GGA-PBEsol run on TaWTiRu (F-43m) (remark: without LO-TO splitting) finished: highest phonon wavenumber at q = 0 (without LO–TO splitting) = 290 cm⁻¹
PET-MAD-S 1.6 (machine-learned potential) run on TaWGeSi3 (P4mm, tetragonal) (remark: without LO-TO splitting) finished: highest phonon wavenumber at q = 0 (without LO–TO splitting) = 362 cm⁻¹
GGA-PBEsol run on RbSc2Cl7 (Cmmm, orthorhombic) (remark: without LO-TO splitting) finished: highest phonon wavenumber at q = 0 (without LO–TO splitting) = 298 cm⁻¹
PET-OMAD-S (machine-learned potential) run on CaSiPAs (I212121) (remark: without LO-TO splitting) finished: highest phonon wavenumber at q = 0 (without LO–TO splitting) = 494 cm⁻¹
GGA-PBEsol run on ordered Mg0.5Cd0.5S (I-42d, tetragonal) (remark: without LO-TO splitting) finished: highest phonon wavenumber at q = 0 (without LO–TO splitting) = 348 cm⁻¹
MS2 run on marshite (CuI) (remark: without LO-TO splitting) finished: highest phonon wavenumber at q = 0 (without LO–TO splitting) = 134 cm⁻¹ [experiment: highest zone-centre phonon = 133.3 cm⁻¹ (zinc blende (gamma), single crystal, 10 K, first-order Raman scattering)]
GGA-PBEsol run on LaAu2Zn2 (I4/mmm, tetragonal) (remark: without LO-TO splitting) finished: highest phonon wavenumber at q = 0 (without LO–TO splitting) = 164 cm⁻¹
GGA-PBEsol run on B4N3P (Pm) (remark: without LO-TO splitting) finished: highest phonon wavenumber at q = 0 (without LO–TO splitting) = 1079 cm⁻¹
GGA-PBEsol run on V2SiO5 (I4_1/amd, tetragonal), uniaxial strain ∥ [001]: -4.5% (remark: without LO-TO splitting) finished: highest phonon wavenumber at q = 0 (without LO–TO splitting) = 967 cm⁻¹
r²SCAN run on SrNp2F12 (I4/mcm) (remark: without LO-TO splitting) finished: highest phonon wavenumber at q = 0 (without LO–TO splitting) = 593 cm⁻¹
r2SCAN+rVV10 run on SrAs2O4 (C2/m, monoclinic) (remark: has imaginary modes; without LO-TO splitting) finished: highest phonon wavenumber at q = 0 (without LO–TO splitting) = 818 cm⁻¹
r²SCAN run on Sr2ThAg2S5 (C2/m, monoclinic) (remark: without LO-TO splitting) finished: highest phonon wavenumber at q = 0 (without LO–TO splitting) = 296 cm⁻¹